{"compound": "tetragonal LaScSi", "space_group": "#139", "method": "r²SCAN", "lowest optical phonon at the zone centre (negative if imaginary) [cm⁻¹]": 79.90, "mean linear thermal expansion coefficient at 300 K [10⁻⁶/K]": 11.95, "mean Grüneisen parameter at 300 K": 1.435, "heat capacity at constant pressure at 300 K [J/(mol K)]": 74.19, "entropy at 298.15 K [J/(mol K)]": 108.39}
{"compound": "tetragonal FeTi4", "space_group": "#87", "system": "P = 6 GPa", "method": "PBEsol+DMFT", "electronic heat capacity coefficient γ [mJ/(mol K²)]": 20.290}
{"compound": "hexagonal AgMgP", "space_group": "#194", "method": "r²SCAN", "energy above hull [meV/atom]": 284, "cohesive energy [eV/atom]": 2.85, "states at Fermi level [per eV per atom]": 0.014, "unenhanced Sommerfeld coefficient [mJ/(mol K²)]": 0.09, "density [g/cm³]": 4.99}
{"compound": "cubic Sb5Se8", "space_group": "#216", "method": "r²SCAN+rVV10", "energy above hull [meV/atom]": 93, "cohesive energy [eV/atom]": 2.92, "states at Fermi level [per eV per atom]": 0.43, "unenhanced Sommerfeld coefficient [mJ/(mol K²)]": 13.1, "density [g/cm³]": 5.10, "formation energy with spin-orbit coupling [eV/atom]": -0.176}
{"compound": "cubic AsLa4Se3", "space_group": "#221", "method": "r²SCAN+rVV10", "energy above hull [meV/atom]": 0.0, "cohesive energy [eV/atom]": 5.71, "states at Fermi level [per eV per atom]": 0.49, "unenhanced Sommerfeld coefficient [mJ/(mol K²)]": 9.20, "density [g/cm³]": 6.34}
{"compound": "Fe2Sb3", "space_group": "R-3c", "system": "-1.5% biaxial strain in the (0001) plane", "method": "PBEsol+DMFT", "electronic heat capacity coefficient γ [mJ/(mol K²)]": 17.300}
{"compound": "hexagonal Cs2F6FeNa", "space_group": "#166", "method": "r²SCAN+U", "isochoric heat capacity (50 K) [J/(mol K)]": 71, "isochoric heat capacity (100 K) [J/(mol K)]": 136, "isochoric heat capacity (200 K) [J/(mol K)]": 199, "isochoric heat capacity (298 K) [J/(mol K)]": 223, "isochoric heat capacity (600 K) [J/(mol K)]": 242, "isochoric heat capacity (1000 K) [J/(mol K)]": 247}
{"compound": "GaAl5P3Sb3", "space_group": "Pmm2", "method": "PBEsol", "lowest optical phonon at the zone centre (negative if imaginary) [cm⁻¹]": 46.73, "mean linear thermal expansion coefficient at 300 K [10⁻⁶/K]": 3.219, "mean Grüneisen parameter at 300 K": 0.429, "heat capacity at constant pressure at 300 K [J/(mol K)]": 264.8, "entropy at 298.15 K [J/(mol K)]": 344.9}
{"compound": "rhombohedral BaCa2Sn2Zn2", "space_group": "#166", "method": "r²SCAN", "energy above hull [meV/atom]": 99, "cohesive energy [eV/atom]": 2.77, "states at Fermi level [per eV per atom]": 0.10, "unenhanced Sommerfeld coefficient [mJ/(mol K²)]": 1.68, "density [g/cm³]": 4.89, "formation energy with spin-orbit coupling [eV/atom]": -0.533}
{"compound": "tetragonal As2O8ScY", "space_group": "#119", "method": "r²SCAN", "isochoric heat capacity (50 K) [J/(mol K)]": 28, "isochoric heat capacity (100 K) [J/(mol K)]": 91, "isochoric heat capacity (200 K) [J/(mol K)]": 174, "isochoric heat capacity (298 K) [J/(mol K)]": 217, "isochoric heat capacity (600 K) [J/(mol K)]": 271, "isochoric heat capacity (1000 K) [J/(mol K)]": 288}
{"compound": "tetragonal BaNiS2", "space_group": "#129", "method": "r²SCAN", "energy above hull [meV/atom]": 22, "cohesive energy [eV/atom]": 4.58, "states at Fermi level [per eV per atom]": 0.30, "unenhanced Sommerfeld coefficient [mJ/(mol K²)]": 2.80, "density [g/cm³]": 4.82, "measured": "Sommerfeld coefficient 2.148 mJ/(mol K²) (below 8 K, by relaxation calorimetry, on single crystals), density 4.94 g/cm³ (tetragonal, single crystal, directly measured density)"}
{"compound": "CaMgIn3", "space_group": "I-4m2", "method": "r²SCAN", "energy above hull [meV/atom]": 43, "cohesive energy [eV/atom]": 2.57, "states at Fermi level [per eV per atom]": 0.22, "unenhanced Sommerfeld coefficient [mJ/(mol K²)]": 2.65, "density [g/cm³]": 5.08}
{"compound": "W2MoMn3B4", "space_group": "Amm2", "method": "r²SCAN", "energy above hull [meV/atom]": 18, "cohesive energy [eV/atom]": 6.02, "states at Fermi level [per eV per atom]": 0.30, "unenhanced Sommerfeld coefficient [mJ/(mol K²)]": 7.2, "density [g/cm³]": 10.87, "formation energy with spin-orbit coupling [eV/atom]": -0.407}
{"compound": "rhombohedral AuSbTe2", "space_group": "#166", "method": "r²SCAN+rVV10", "energy above hull [meV/atom]": 64, "cohesive energy [eV/atom]": 2.95, "states at Fermi level [per eV per atom]": 0.32, "unenhanced Sommerfeld coefficient [mJ/(mol K²)]": 3.04, "density [g/cm³]": 8.87, "formation energy with spin-orbit coupling [eV/atom]": -0.029}
{"compound": "rhombohedral Pd3Se2", "space_group": "#155", "method": "r²SCAN", "energy above hull [meV/atom]": 16, "cohesive energy [eV/atom]": 3.78, "states at Fermi level [per eV per atom]": 0.37, "unenhanced Sommerfeld coefficient [mJ/(mol K²)]": 4.40, "density [g/cm³]": 8.38}
{"compound": "orthorhombic NiPd4Rh", "space_group": "#38", "method": "PBEsol+DMFT", "electronic heat capacity coefficient γ [mJ/(mol K²)]": 39.744}